Computed values

rhombohedral aluminum monosulfide (R3m, no. 160) by r²SCAN → atomic volume 22.7 A^3/atom
orthorhombic dichromium carbide (Pnnm, no. 58) by r²SCAN → Cr 3d partial density of states at the Fermi level per eV per Cr atom 0.39, C 2p partial density of states at the Fermi level per eV per C atom 0.059
zinc-blende gallium nitride (F-43m, no. 216) by r²SCAN → shear elastic modulus 113 GPa, Young's modulus (Y) 284 GPa, Poisson's ratio σ 0.26, crystal density 6.11 g/cm^3, inverse volume compressibility 197 GPa, universal elastic anisotropy (A_U) 1.0 [experiment: density 6.095 g/cm³ (zincblende); GaN (F-43m): Young's modulus 293 GPa (film, Berkovich nanoindentation); GaN (P63mc): shear modulus 118 GPa, Poisson's ratio 0.18 (single crystal, 298 K); GaN (wurtzite, P63mc): bulk modulus 195 GPa]
Ag3GeTe4 (I-42m) by r2SCAN+rVV10 → reflectance at 450 nm 25 %, reflectance at 550 nm 20 %, reflectance at 633 nm 25 %, reflectance at 650 nm 26 %
Fm-3m NiSi2(111) on P-3m1 Mg3Sb2(0001) by r2SCAN+rVV10 with HSE06 band edges (remark: this method failed a lab check: a barrier's change between two metals on one substrate) → n-type Schottky barrier height 0.05 eV, p-type Schottky barrier height 0.47 eV
orthorhombic LaCoAl4 (Pmma, no. 51), compare: mixture by RPBE → V_RPBE 18.69 A^3/atom, RPBE enthalpy of formation ΔH_f at 0 K -0.503 eV/atom [experiment: volume 18.40 Å³/atom (diffraction)]
trigonal Sc2AsBrCl (P3m1, no. 156) by r2SCAN+rVV10 → closest Sc–As contact distance 2.65 Å, closest Sc–Cl contact distance 2.66 Å, closest Sc–Br contact distance 2.77 Å
orthorhombic LaGaSi (Pmma, no. 51) by r²SCAN → bulk modulus K 80 GPa
orthorhombic SrAuAs2 (Cmcm, no. 63) by r²SCAN → worst-axis ρ_0λ 75.3 ×10⁻¹⁶ Ω m²
triclinic (C6H10O4N2)Cl2 (P-1, no. 2) by r2SCAN+rVV10 → hole effective mass at 31° from [101] 7.0 m₀, hole effective mass at 3° from [10−1] 11 m₀, hole mass 3° off the (010) normal 44 m₀
monoclinic AlC4N2H4Br3 (C2/c, no. 15) by r2SCAN+rVV10 (remark: without LO-TO splitting) → highest-frequency Γ mode without LO–TO splitting 3210 cm^-1
monoclinic Al2Te2BrCl (Cm, no. 8) by r2SCAN+rVV10 → electron effective mass 0.36 m₀
orthorhombic RuGa2 (Fddd, no. 70) by HSE → lowest Γ-point phonon frequency excluding acoustic modes (imaginary reported as negative) 76.21 cm^-1
In0.0625Al0.9375N/AlN on AlN(10−10) by HSE06+SOC (remark: this method failed a lab check: barrier for holes) → valence band discontinuity ΔE_v (positive if higher in In0.0625Al0.9375N) 0.139 eV
Heusler Ru2TiGa (Fm-3m, no. 225) by r²SCAN → imaginary dielectric function ε_2 (interband only) at 0.5 eV 47, imaginary dielectric function ε_2 (interband only) at 0.75 eV 5.6, imaginary dielectric function ε_2 (interband only) at 1 eV 19, imaginary dielectric function ε_2 (interband only) at 1.25 eV 9.7, imaginary dielectric function ε_2 (interband only) at 1.5 eV 8.9, imaginary dielectric function ε_2 (interband only) at 2 eV 21
triclinic LiCr4N5 (P-1, no. 2) by r²SCAN → shear elastic modulus 155 GPa, Young's modulus (Y) 379 GPa
orthorhombic Mg5SSe4 (Immm, no. 71) by HSE (remark: doubtful) → electron effective mass 0.29 m₀
Fr3CoH6 (Fm-3m) by r2SCAN shifted to the HSE06 gap → refractive index n (λ → ∞) 1.88, electronic dielectric constant 3.52, refractive index at a wavelength of 589 nm 1.92, Abbe value 29, lowest photon energy with direct absorption coefficient α_dir ≥ 1 μm⁻¹ 4.33 eV, computed onset–gap separation (E_onset − E_gap) 0.43 eV
tetragonal HfNiRh4Zn2 (P4/mmm, no. 123) by r²SCAN → closest Ni–Rh contact distance 2.58 Å, closest Rh–Zn contact distance 2.58 Å, closest Hf–Rh contact distance 2.68 Å
tetragonal AgHg2GaS4 (I-42m, no. 121), La(Hg) by DD-RSH-CAM → (+1/0) CTL above the VBM 1.52 eV, (+1/0) CTL below the CBM 0.00 eV
orthorhombic TlEr2Cu3S5 (Cmcm, no. 63) by r²SCAN → effective mass of electrons along the crystallographic a axis 0.55 m₀, m_e* along b 1.9 m₀, electron effective mass along c 2.0 m₀
rhombohedral KPt2S3 (R-3m, no. 166), p-type carriers by HSE06+SOC → thermopower at 600 K for a doping level of 1e+18 cm⁻³ 738 uV/K, thermopower at 600 K for a doping level of 1e+19 cm⁻³ 540 uV/K, thermopower at 600 K for a doping level of 1e+20 cm⁻³ 342 uV/K, thermopower at 600 K for a doping level of 1e+21 cm⁻³ 143 uV/K
orthorhombic BaFe2Se3 (Pmc2_1, no. 26) by r2SCAN+rVV10 → C11 87.3 GPa, C12 34.2 GPa, C13 27.7 GPa, C22 61.9 GPa, C23 26.3 GPa, C33 49.6 GPa
ScCrRh6 (P4/mmm) by r²SCAN → density of states at the Fermi level 0.91 per eV per atom